Computed values

Compound & Symmetry & Case & Method & Calculated direct band gap [eV] & lab value \\
\hline
tetragonal Hf₃SiO₈ & #121 & - & WC & 4.677 & - \\
zinc-blende CdS & F-43m & -0.5% uniaxial strain along [001] & r²SCAN & 1.520 & unstrained CdS (sphalerite, F-43m): band gap 2.4 eV \\
CaF2 & P42/mnm & - & HSE06 & 9.029 & CaF2 (Fm-3m): smallest direct gap 12.1 eV (far-UV reflectance) \\
HgSbO2I & P21/m & - & r2SCAN0 & 3.545 & - \\